formula	symmetry	functional	isochoric heat capacity (50 K) [J/(mol K)]	isochoric heat capacity (100 K) [J/(mol K)]	isochoric heat capacity (200 K) [J/(mol K)]	isochoric heat capacity (298 K) [J/(mol K)]	isochoric heat capacity (600 K) [J/(mol K)]	isochoric heat capacity (1000 K) [J/(mol K)]	measured
Rb2TiO3	No. 64	r2SCAN	46.2	79.2	109.2	124.2	141.0	146.4	-
melilite-type Ba2ZnGe2OS6	-	r2SCAN	82	162	239	266	290	296	-
RbBi2	Fd-3m	r2SCAN+rVV10	57.6	69.9	73.5	74.1	74.7	74.7	-
alpha-Pb3V2O8	C2	r2SCAN	86	151	220	256	302	315	-
ErTi2Ga4	I4/mmm	r2SCAN	52.5	112.7	154.0	164.5	172.2	173.6	-
β-V2O5	P21/m	r2SCAN+rVV10	12.6	46.2	96.6	123.9	156.8	167.3	V2O5 (Pmmn): heat capacity 127.7 J/(mol K) (298.15 K, evaluated compilation)
Ti(AsO4)F	C2/c	r2SCAN	18.2	51.8	100.1	126.7	158.2	168.0	-
MgZnSn2As4	No. 82	r2SCAN+rVV10	64.0	125.6	173.6	187.2	196.0	198.4	-
RuOF3	No. 19	r2SCAN	15.0	40.5	77.0	95.5	115.5	121.0	-
RbEr2Cu3S5	No. 63	r2SCAN	96	174	238	256	270	273	-
Cu2Ga2SeS3	No. 5	r2SCAN	52.8	109.6	164.0	181.6	194.4	197.6	-
GaTe	No. 166	r2SCAN+rVV10	21.0	36.0	45.4	47.8	49.4	49.6	GaTe (C2/m): heat capacity 49.4 J/(mol K) (298 K)
Na2GeS3	No. 14	r2SCAN	43.2	87.6	124.2	136.8	146.4	148.2	-
InAl3P4	No. 215	r2SCAN	29.6	74.4	140.0	168.0	190.4	196.0	-
Ba6Sc2W3O18	No. 166	r2SCAN	125	287	484	580	679	708	-
pyrite CoS2	-	r2SCAN	6.0	27.9	55.2	64.8	72.0	73.8	heat capacity 68.2 J/(mol K) (cattierite, 298 K)
CsRb2TlCl4	No. 10	r2SCAN+rVV10	122.4	172.0	192.0	196.0	198.4	199.2	-
SiSe2	No. 122	r2SCAN+rVV10	23.1	40.8	58.8	66.3	72.3	73.8	-
Sr2GaTaO6	C2/m	r2SCAN	37	96	166	199	234	243	-
TiFe6Ge6	No. 191	r2SCAN	58	177	272	299	317	322	-
EuGa2As2O7	R32	r2SCAN	62	121	190	230	276	290	-
Ta3SiC	No. 63	r2SCAN	24.5	57.5	88.5	103.0	118.0	122.0	-
KYTe2	No. 166	r2SCAN+rVV10	48.8	80.8	94.4	97.2	99.2	99.6	-
BaAgP	No. 194	r2SCAN+rVV10	33.3	55.5	68.4	71.7	74.1	74.4	-